Calculations on ordered Hg0.75Zn0.25S (space group No. 160) with vdW-DF-cx yield a volume per atom of 24 Å3/atom. Calculations on rubidium zirconium telluride (Rb4Zr3Te16) (space group No. 15) with r2SCAN+rVV10 yield a conduction-band effective mass of 1.30 m0. With PBEsol+DMFT, we obtain for titanium zinc indium oxide (Ti4ZnInO2) (space group No. 187) a maximum PM-phase persistent d-shell moment of 0.248 μB, a largest instantaneous d-shell moment m_inst of 1.641 μB and a quasiparticle mass enhancement of 1.291. With r2SCAN, we obtain for Tl2WO4 (thallium(I) tungstate) (space group No. 139) a volume per atom of 17 Å3/atom. With HSE06, we obtain for lanthanum palladium antimonide (LaPd2Sb) (space group No. 225) (remark: without LO-TO splitting) an ω_max(Γ) of 134 cm^-1. Calculations on Mn3GeO6 (space group R3) with r2SCAN+U yield a magnetic moment of 0.3 μ_B/atom. Calculations on yttrium carbide (Y4C7) (space group No. 14) with HSE06+SOC yield an intrinsic Seebeck coefficient along the direction of highest electrical conductivity at 600 K of -296 μV K⁻¹, an intrinsic Seebeck coefficient along the direction of highest electrical conductivity at 900 K of -194 μV K⁻¹, an intrinsic Seebeck coefficient along the second most conductive axis at 600 K of 439 μV K⁻¹, an intrinsic Seebeck coefficient along the second most conductive axis at 900 K of 182 μV K⁻¹ and an undoped Seebeck coefficient along the third-best conducting direction at 600 K of 138 μV K⁻¹. With r2SCAN, we obtain for scandium indium sulfide (Sc3InS6) (space group No. 146) a n (E ⊥ c) of 2.746 and a refractive index nc (E ∥ c) of 2.757. With r2SCAN+SOC, we obtain for Rb4RhSbCl12 (space group No. 123) a VB spin splitting of 0.00 meV, a spin-splitting coefficient αVB of 0.00 eV Å, a spin-splitting energy ΔE (CB) of 0.00 meV and a conduction-band spin-splitting coefficient α of 0.00 eV Å. With r2SCAN, we obtain for the Fe-Al compound Fe5Al (space group No. 65) a density of states at the Fermi level of 0.53 per eV per atom. Calculations on lanthanum gallium selenide (LaGaSe2) (space group No. 4) with r2SCAN yield a lowest Γ-point phonon frequency excluding acoustic modes (imaginary reported as negative) of 58.27 cm^-1. Calculations on the (1 0 0) surface plane of La-Pt-In compound La2Pt2In (space group No. 127) (slab thickness = 3.9 Å) with HSE06 yield a calculated E_gap of 0.0 eV. Calculations on titanium zinc silicide (Ti4ZnSi7) (space group No. 119) with r2SCAN yield a reflectivity at 450 nm of 49 %, a reflectivity at 550 nm of 51 %, a reflectivity at 633 nm of 52 % and a reflectivity at 650 nm of 52 %. Calculations on calcium thallium nitride (Ca7Tl3N2) (space group No. 65) with r2SCAN yield a bulk modulus K of 47 GPa. Calculations on praseodymium holmium sulfide (PrHo3S6) (space group No. 11) with r2SCAN yield an E_f of -2.4 eV atom⁻¹. Calculations on potassium thallium zirconium bromide (KTlZrBr6) (space group No. 163) with r2SCAN+rVV10 yield a calculated E_gap of 3.0 eV. Calculations on Sc2STe2 (space group No. 166) (biaxial ε∥ = +1.6%, (0001) plane) with LDA (remark: doubtful: the gap is so narrow that the bands may be crossed or inverted) yield a calculated E_gap of 0.0 eV. With r2SCAN+rVV10, we obtain for the (1 1 -1) surface plane of BiTeSe4 (space group No. 10) a work function Φ of 5.1 eV. With r2SCAN, we obtain for Ag5GeO4 (space group No. 14) a volume per atom of 15 Å3/atom. Experiment gives Ag5GeO4 (P21/c) a volume of 14.56 Å³/atom (diffraction). Calculations on Ni_Pd in Zr-Pd-Al compound ZrPdAl5 (space group No. 123) (1 out of 4) with r2SCAN yield an a-axis length of 4.191 angstrom, a c-axis lattice parameter of 6.726 angstrom, a mean distance between the dopant and its 8 nearest neighbours of 2.446 angstrom and a relative change in volume per atom of -1.463 %. With r2SCAN, we obtain for S_Li[0] (site 2 of 2) in lithium molybdenum sulfide (LiMoS2) (space group No. 2) (32-site supercell) a mean outward relaxation of the nearest neighbours around the defect of 0.087 angstrom and a greatest distance moved by any host atom of 0.500 angstrom. With r2SCAN shifted to the HSE06 gap, we obtain for Bi2O2S (bismuth oxysulfide) (space group No. 15) a calculated excess of the optical onset over the energy gap of 0.10 eV, a direct-transition absorption onset at α = 10 × 10⁴ cm⁻¹ of 2.55 eV, an absorption coefficient at 589 nm from direct transitions of 0.00 per μm and a theoretical maximum power conversion efficiency of a 0.5 μm thick solar cell from direct absorption of 16.5 %. With r2SCAN+rVV10, we obtain for barium lead phosphide (Ba5PbP2) (space group No. 140) a volume per atom of 38 Å3/atom. With r2SCAN, we obtain for MgGeP2 (magnesium germanium phosphide) (space group No. 115) a hull distance of 72 meV/atom, an energy of cohesion of 3.42 eV atom⁻¹ and a density of 3.00 g/cm³. Experimentally, MgGeP2 (sphalerite, F-43m) has a density of 2.92 g/cm³ (298 K, X-ray). With r2SCAN+rVV10, we obtain for sodium indium neptunium selenide (Na2InNpSe4) (space group No. 10) an In-site Vzz of 3.53 ×10²¹ V/m², a ηQ(In) of 0.45, an abs(CQ) for In of 65.8 MHz and a maximum indium nuclear quadrupole resonance (NQR) frequency of 10.8 MHz. Calculations on PdPt6Al (space group P4/mmm) with r2SCAN (remark: metallic, and in good metals electrons carry most of the heat) yield a bulk modulus divided by modulus of rigidity of 3.48, a speed of sound (longitudinal) of 4.35 km s⁻¹, a shear-wave speed cs of 1.98 km s⁻¹, an average sound velocity of 2.24 km s⁻¹, a ΘD of 270 K and a κL,min of 0.76 W m⁻¹ K⁻¹. With r2SCAN shifted to the HSE06 gap, we obtain for Np2O(PO4)2 (space group No. 64) a long-wavelength limit of the optical refractive index n∞ of 1.75, a high-frequency dielectric constant of 3.06, a real refractive index (589 nm) of 1.78, a birefringence in the long-wavelength limit of 0.149, a birefringence at 589 nm of 0.170 and an Abbe number Vd of 28. Calculations on the Sr-Au-In-Al compound Sr2Au3InAl4 (space group No. 115) with r2SCAN yield a Sr-site Vzz of 2.91 ×10²¹ V/m², a ηQ(Sr) of 0.30, an abs(CQ) for Sr of 21.5 MHz, a maximum strontium nuclear quadrupole resonance (NQR) frequency of 3.56 MHz, an In-site Vzz of -12.0 ×10²¹ V/m² and a ηQ(In) of 0.00. Calculations on cesium copper selenide (CsCuSe) (space group No. 194) with PET-MAD-S 1.6 (machine-learned potential) yield an E_f of -0.8 eV atom⁻¹. With the Boltzmann equation for a metal (r2SCAN, scaled by Ziman's formula, with PBEsol's spin-orbit correction), we obtain for Sc3In2Te6 (space group C2/m) a phonon-limited resistivity at 77 K from the Ziman formula (r2SCAN, including any spin-orbit correction) of 20.16 μΩ cm. Calculations on the Ta-Sn compound TaSn2 (space group No. 70) with r2SCAN yield an elastic stiffness constant C44 of 34.8 GPa, an elastic stiffness constant C55 of 59.2 GPa and an elastic stiffness constant C66 of 62.8 GPa. Calculations on Y4SnTe4 (space group C2/m) with r2SCAN+rVV10 yield an elastic stiffness constant C46 of -6.2 GPa.